Simulation summary

| Crystal | Space group | experimental value | Functional | Volume [Å³ per atom] |
|---|---|---|---|---|
| Cu3PtLa2 | Pmm2, No. 25 | - | r2SCAN | 21.2 |
| IrLiCs2Br6 | P-3m1, No. 164 | - | r2SCAN+rVV10 | 30.3 |
| AgRh3La2 | R-3m, No. 166 | - | PBEsol | 18.8 |
| LiCuIn2Te4 | I-4 | - | HSE06+D3 | 29.8 |
| Ru6VSc5 | Cmmm, No. 65 | - | r2SCAN | 15.7 |
| rock-salt InP | Fm-3m | InP (F-43m): volume = 25.03 Å³/atom (diffraction) | HSE06 | 20.6 |
| HgSb2S2Cl2 | C2/m, No. 12 | - | PBEsol | 26.4 |
| ZrScN2 | C2/m, No. 12 | - | MACE-MPA-0 (machine-learned potential) | 11.8 |